Calculated properties

formula & space group & case & method & remark & result & experiment \\
\hline
cubic TiAl3 & - & - & GGA-PBEsol & - & volume 15.4 Å³ per atom & - \\
UTa2C2 & P-3m1 & - & r²SCAN & - & formation energy -0.45 eV per atom & - \\
CrN & R-3m, #166 & - & GGA-PBE & - & calculated band gap 0.00 eV & - \\
ferruccite (NaBF4) & Cmcm, #63 & - & GGA-PBE & - & density 2.37 g/cm³; cohesive energy 4.95 eV/atom & density = 2.47 g/cm³ (orthorhombic, 293 K) \\
Li2SiF6 & P312, #149 & - & PBE0 & - & formation energy -3.26 eV per atom & Li2SiF6 (P321): formation enthalpy = -3.319 eV/atom (298 K) \\
dolomite-type SrB2SnO6 & R-3, #148 & - & GGA-PBEsol & - & density 4.512 g/cm³; mean distance to the nearest neighbour 1.565 Å; lattice constant a 4.956 Å; lattice constant c 16.81 Å; mean distance from the Sr site to its 6 nearest neighbours 2.521 Å & a = 4.941, c = 16.768 Å (diffraction) \\
Cs3PdH3 & P4/mmm, #123 & - & r2SCAN+rVV10 & - & volume 27.5 Å³ per atom & - \\
NbGa3 & I4/mmm & +1.5% biaxial strain in the (001) plane, other dimensions held & GGA-PBEsol & - & phonon-limited resistivity at 300 K 26.6 μΩ cm & - \\
Ra2RhH4 & I4/mmm & - & GGA-PBEsol & - & volume 18.6 Å³ per atom & - \\
pyrite-type SnO2 & Pa-3, #205 & - & r²SCAN & - & electronic permittivity by r2SCAN 4.73 & SnO2 (rutile, P42/mnm): electronic permittivity = 4 (directional average) \\
AgH4BO4 & Pba2, #32 & - & r2SCAN+rVV10 & - & formation energy -1.31 eV per atom & - \\
CaCoRu2B2 & Cmmm, #65 & - & GGA-PBE & - & density 7.15 g/cm³; energy above competing phases 16 meV/atom; cohesive energy 5.76 eV/atom; states at Fermi level 0.74 per eV per atom & - \\
CaF2 & Fm-3m, #225 & +3% isotropic strain within the (001) plane & PBE0@PBE & - & calculated band gap 9.85 eV & unstrained CaF2 (fluorite, Fm-3m): band gap = 12.0 eV \\
RuNiGe2 & P4/mmm, #123 & - & PET-OMat-S (machine-learned potential) & - & lowest optical phonon at the zone centre (negative if imaginary) 99.64 cm⁻¹ & - \\
K2PdC6Sb2 & P-3m1, #164 & - & r²SCAN & - & phonon-limited resistivity at 300 K along the best direction in r2SCAN 14.51 μΩ cm; ratio of the highest to the lowest resistivity by direction in r2SCAN 62.50; phonon-limited resistivity at 77 K by Ziman's formula in r2SCAN 3.83 μΩ cm; rise of the phonon-limited resistivity with temperature at 300 K in r2SCAN 0.452 % per K; Drude lifetime of the electrons at 300 K in r2SCAN 18.3 fs; plasma energy in r2SCAN 3.52 eV & - \\
Mn5Fe2S8 & Amm2, #38 & transition: Curie & r2SCAN+rVV10 fit to orders & - & Curie-Weiss temperature by the fit to orders -1992 K & - \\
PtBr4 & I41/a, #88 & gap: HSE06, wavelength: 589, thickness: 500 & r2SCAN+rVV10 with independent particles and HSE06's gap, at long wavelengths & - & long-wave refractive index by independent particles 2.71; long-wave birefringence by independent particles 0.127 & - \\
NbO(PO4) & Cc, #9 & - & G0W0 with spin-orbit coupling & - & calculated band gap 5.62 eV & - \\
Zr3InN & Pm-3m, #221 & - & r²SCAN & - & magnetic moment 0.00 μB per atom & - \\
HfTe2 & P-3m1, #164 & 2D sheet, 4-layer & optB88-vdW & - & cleavage energy 0.38 J/m² & - \\
NaPH2 & Imm2, #44 & - & at 0 K, r2SCAN & - & largest clamped Pockels coefficient r 10.38 pm/V; largest clamped n³r 68.1 pm/V; clamped n³r over the permittivity along the field in the best direction 5.26 pm/V & - \\
KMnO2 & P21/m, #11 & - & r2SCAN+U+rVV10 & - & density 3.99 g/cm³ & - \\
RuAl2 & Fddd, #70 & - & r²SCAN & - & density 6.24 g/cm³; energy above competing phases -82 meV/atom; cohesive energy 5.26 eV/atom & density = 6.206 g/cm³ (X-ray) \\
Na2ZnNCl & P4/mmm, #123 & - & an independent-particle absorption spectrum (r2SCAN+rVV10, shifted to HSE06's gap) & - & birefringence at 589 nm 0.372; refractive index at 589 nm 1.99; calculated height of the onset of absorption above the band gap 1.29 eV & - \\
NaInSiO4 & Pnma & - & r2SCAN+rVV10 & - & formation energy -2.49 eV per atom & - \\
SnGe5Se6 & Pm, #6 & neutral interstitial Se (Se_i), 24-atom simulation cell & GGA-PBEsol & - & largest shift of a host atom 1.010 Å & - \\
NiAgCu2 & I4/mmm, #139 & - & r²SCAN & - & resistivity times mean free path, ρλ (along c) 7.869 10⁻¹⁶ Ω m² & - \\
LuMoN3 & Pna21, #33 & - & r2SCAN+rVV10 & - & volume 11.6 Å³ per atom & - \\
PtGeAs & P213 & - & r²SCAN & - & magnetic moment 0.00 μB per atom & - \\
TlBOF2 & Pnma & - & r²SCAN & - & density 6.24 g/cm³; cohesive energy 5.06 eV/atom & - \\
CaSnI4 & Pmm2, #25 & - & r²SCAN & - & electron effective mass 0.28 electron masses & - \\
rutile MgF2 & - & - & revPBE & without LO-TO splitting & highest zone-center phonon 484 cm⁻¹ & highest zone-centre phonon = 515 cm⁻¹ (polarized Raman scattering at room temperature) \\